Simulation summary

Task: estimate the r2SCAN result for marcasite-type chromium diantimonide.
Answer: a 6.081 Å, b 6.955 Å and c 3.329 Å
Experiment gives CrSb2 (Pnnm) a = 6.034, b = 6.866, c = 3.266 Å (polycrystal, X-ray diffraction, on the paper's own axes).

Q: What does r2SCAN give for As2MnSc3Zr3 [P-62m]?
A: The plasma energy ħω_p is 1.62 eV, the root mean square (RMS) electron velocity on the Fermi surface is 1.60 ×10⁵ m/s, the electrical resistivity times electron MFP is 32.8 ×10⁻¹⁶ Ω m², the lowest free-carrier plasma energy is 1.30 eV, the Drude plasma energy (maximum over directions) is 2.12 eV and the product of resistivity and electron mean free path along the most favourable axis is 20.8 ×10⁻¹⁶ Ω m².

Task: estimate the r²SCAN+rVV10 result for Sc12Os3Br16 [P-1].
Answer: VBM offset between the two spin channels 0.05 eV and energy of the other spin channel's band edge above the conduction band minimum 0.78 eV

Q: What does PBEsol give for Fe9Hf2Sc [R-3m] (under biaxial strain of +1.5% in the (0001) plane) (remark: doubtful)?
A: The E_strain is 5.230 meV per atom.